crystal	symmetry	system	lab value	theory	average volume per atom [Å³/atom]
tetragonal TlAg16Ga7B8O32	#82	-	-	r2SCANh	11.4
tetragonal Cs3CuAgI	#123	1/1 superlattice	-	MACE-MPA-0 (machine-learned potential)	46.8
orthorhombic ZrNbFe	#38	-	-	r²SCAN	17.6
tetragonal Zr8FeNiCo2	#90	2/2 superlattice	-	r²SCAN	18.4
rhombohedral TiNb3Co7Ag	#160	-	-	PET-OMat-S (machine-learned potential)	13.3
monoclinic TlAuI2	#12	-	-	r²SCAN	42.2
trigonal Y2MgAg3	#164	-	-	r²SCAN	22.1
rhombohedral LaIr3	#166	-	-	optB86b-vdW	18.5
Ba2Mg6ZnAl	R-3m	-	-	r²SCAN	29.3
monoclinic La2ScZrSnSiN	#12	-	-	r²SCAN	23.5
h-terbium indate	-	-	volume 14.14 Å³/atom (273 K, diffraction)	HSE06	14.1
MgB	R-3m	-	-	PET-OMAD-S (machine-learned potential)	12.4